[DFT-r2SCAN] B2K3O12Ta3 (P-62m): largest linear electro-optic coefficient = 0.87 pm/V, maximum electro-optic figure of merit n³r = 6.43 pm/V, maximum n³r/ε with ε along the applied field = 0.32 pm/V
[DFT-HSE06] CaPdZn11 (P-1), aluminum atom occupying a zinc lattice site (next to 1 Ca, 1 Pd and 12 Zn), 1 out of 22: D(E) averaged from about 0.4 eV below to about 0.4 eV above EF = 0.281 states/eV per atom
[r²SCAN+rVV10] Na2BaO2 (P-3m1): atomic volume = 16.6 Å^3/atom
[DFT-r2SCAN] Ba2O6Ru (Imm2) (remark: the magnetic order is undecided): maximum atomic magnetic moment μ_max = 1.08 Bohr magnetons, magnetisation μ0M = 0.18 T, absolute value of the spin polarization at EF = 100 %, E(lowest non-FM order) − E(FM) = 7 meV per magnetic atom
[DFT-r2SCAN] AmAs2Li3 (P-3m1): plasma frequency = 2.49 eV, square root of the mean-square Fermi velocity = 2.92 ×10⁵ m/s, resistivity–mean free path product (ρλ) = 24.0 ×10⁻¹⁶ Ω m², smallest principal plasma frequency = 1.10 eV, highest plasma frequency ωp in any direction = 2.95 eV, ρλ product along the best axis = 17.5 ×10⁻¹⁶ Ω m²
[r²SCAN+rVV10] C2H8Cl2CuN4 (C2/c), (11-1) surface, ending in 3 N over H2N: calculated band gap at the surface = 0.94 eV
[MS2] wurtz-stannite AgCd2GaS4: lattice parameter a = 8.172 Å, lattice parameter b = 6.921 Å, cell parameter along the c axis = 6.623 Å; vs lab value: a = 8.139, b = 6.939, c = 6.601 Å (on the paper's own axes)
[r²SCAN+U] K2CoF4 (C2/m): TN = 57 K, mean-field estimate of the ordering temperature = 138 K, paramagnetic Curie–Weiss temperature = -143 K, bandwidth of spin-wave excitations = 24 meV, spin-wave velocity along the fastest direction = 10 km s⁻¹, lowest magnon propagation speed = 0.28 km s⁻¹; vs lab value: K2CoF4 (I4/mmm): Néel temperature = 107 K
[r²SCAN+rVV10] CoSbTe (P2/m): calculated energy gap = 0.00 eV
[DD-RSH-CAM] Cu2Rb2S4Ti (P4_2/mcm), magnesium atom occupying a copper lattice site (remark: further charges may be stable): trap level Et − Ev (1+/0) = 1.98 eV, donor ionization energy (1+/0) = 1.61 eV, acceptor ionization energy (0/1-) = 2.29 eV
[DFT-HSE06] Hf2PdCu (P4/mmm) (remark: doubtful: it includes the strain energy of another functional's geometry): E_form = -0.37 eV/atom
[DFT-HSE06] Ca2Cl7Fr3 (I4/mmm): calculated energy gap = 6.29 eV
[r²SCAN+rVV10, for its lowest face] I7Rb3Zr2 (C2/c): γs = 0.10 J m-2
[DFT-r2SCAN] ilmenite-type cadmium metagermanate, (01-12) slab, O-terminated, with CdO beneath: occupied surface-state energy relative to the VBM = 0.38 eV, isotropic part of the surface stress tensor (positive for tension) = 1.7 N/m
[DFT-r2SCAN] MnNi7 (Fm-3m): distance between the nearest manganese and nickel atoms = 2.48 Å, nearest-neighbour spacing d(Ni–Ni) = 2.48 Å
[DFT-HSE06] S3Se2Sn6Te (C2): E_form = -0.34 eV/atom